- C8H7BaNO5 (P-1, 44 atoms per cell, 295 K, diffraction): unit cell volume (measured) 461.5 Å³
- MnC4O2N8H4 (P21/c, Z = 2, 293 K, diffraction): unit cell volume (measured) 415.7 Å³
- CeCrGe3 (P63/mmc, 10 atoms per cell, polycrystal, 295 K, powder X-ray diffraction): unit cell volume (measured) 187.3 Å³
- NaCNO (R3m, hexagonal axes, 12 atoms per cell, diffraction): unit cell volume (measured) 167.2 Å³
- FeTiO3 (ilmenite, R-3, hexagonal axes, 30 atoms per cell, 298 K, X-ray diffraction): unit cell volume (measured) 315.7 Å³
- Hg2Cl2 (calomel, I4/mmm, 8 atoms per cell): unit cell volume (measured) 218.9 Å³
- SnH8C4I4 (P-421c, Z = 2, 298 K, diffraction): unit cell volume (measured) 654.6 Å³
- HoAu (Pm-3m, Z = 1, diffraction): unit cell volume (measured) 44.4 Å³